Simulation summary

Formula	Space group	Case	experiment	Theory	Remark	Result
cubic N₂H₈AtCl	F4̄3m, cubic	-	-	rVV10	-	E_f -0.53 eV/atom
Ba4Cu2O7	P21/c	-	-	HSE06	-	calculated Eg (direct) 2.19 eV; calculated band gap with SOC 2.15 eV
orthorhombic CuMgO₂	Cmme, orthorhombic	-	-	r²SCAN and HSE06	-	static dielectric constant κ 11.5
monoclinic BaYAlTe₄	P2₁/m, monoclinic	-	-	r²SCAN+rVV10	-	electron effective mass me* at 13° from a 0.41 mₑ; electron effective mass along [010] 0.53 mₑ; electron m* at 13° relative to the a–b plane normal 0.61 mₑ
tetragonal SrFeGe₃	I4mm, tetragonal	-	-	r2SCAN	-	Sr-site Vzz 0.91 ×10²¹ V/m²; asymmetry parameter of the electric field gradient at Sr 0.00; size of the Sr NMR quadrupolar coupling CQ 6.70 MHz; highest pure quadrupole resonance frequency of strontium 1.12 MHz; Fe-site Vzz -2.65 ×10²¹ V/m²; asymmetry parameter of the electric field gradient at Fe 0.00
NiFe2O4	Pmma	-	NiFe2O4 (Fd-3m): ordered moment = 4.73 μB (for Fe, octahedral site, neutron diffraction); NiFe2O4 (spinel, Fd-3m): saturation magnetisation = 0.34 T (293 K)	r²SCAN+U	-	maximum on-site magnetic moment 3.95 μ_B; volume magnetization μ0M 0.32 T; energetic preference for ferromagnetism over the lowest-lying alternative ordering -194 meV per magnetic atom
cadmium silicon phosphide chalcopyrite	-	-	thermal conductivity = 13.6 W/(m K) (295 K), thermal conductivity = 13.6 W/(m K) (chalcopyrite, single crystal)	r²SCAN+rVV10	-	BTE-calculated LTC along the a axis at 300 K using r2SCAN 13.20 W m-1 K-1; lattice thermal conductivity along the b axis at 300 K (BTE, r2SCAN) 13.20 W m-1 K-1; κL along c at 300 K (r2SCAN-BTE) 12.09 W m-1 K-1; κ-weighted median phonon MFP (r2SCAN, BTE, 300 K) 377.1 nm; mean κ_lat at 300 K with no phonon–isotope scattering (r2SCAN phonon BTE) 13.19 W m-1 K-1; τ_4ph⁻¹/τ_tot⁻¹ for heat-carrying modes (r2SCAN-BTE, T = 300 K) 11.0 %
monoclinic AgCuAs₂O₆	C2/c, monoclinic	-	-	r2SCAN	-	calculated Eg (direct) 0.35 eV
orthorhombic CaPtGe₂	Immm, orthorhombic	hole-type charge carriers	-	r²SCAN + spin-orbit coupling	The undoped crystal's own electrons and holes change the coefficient by 10 μV/K or more up to 10²¹ per cm³ at 300 K, up to 10²¹ at 600 K and up to 10²¹ at 900 K, and the second set's often at heavier doping and lower temperature too. Those values, of which some even have their sign reversed, hang on the overlap, and on giving electrons and holes the same relaxation time. HSE06 gives these bands no gap	thermoelectric power at 300 K and a carrier density of 1e+18 cm⁻³ -7 μV K⁻¹; thermoelectric power at 300 K and a carrier density of 1e+19 cm⁻³ -7 μV K⁻¹; thermoelectric power at 300 K and a carrier density of 1e+20 cm⁻³ -7 μV K⁻¹; thermoelectric power at 300 K and a carrier density of 1e+21 cm⁻³ -10 μV K⁻¹
AgZnGaS3	Cm	-	-	HSE06	-	calculated Eg (direct) 1.93 eV; calculated band gap with SOC 1.88 eV; theoretical density 4.43 g/cc; E_hull (compound itself excluded from the hull) 22 meV atom⁻¹
rhombohedral BaBi₂Sc₂Se₇	R32, rhombohedral	-	-	r2SCAN	-	directional harmonic mean hole mass ⟨1/mh*⟩⁻¹ 3.057 mₑ
tetragonal Zr₅In₂Sn	I4/mmm, tetragonal	-	-	r2SCAN	-	lattice constant a 4.456 Å; lattice parameter c 17.86 Å; theoretical density 7.532 g/cc; average distance from each atom to its closest neighbor 3.149 Å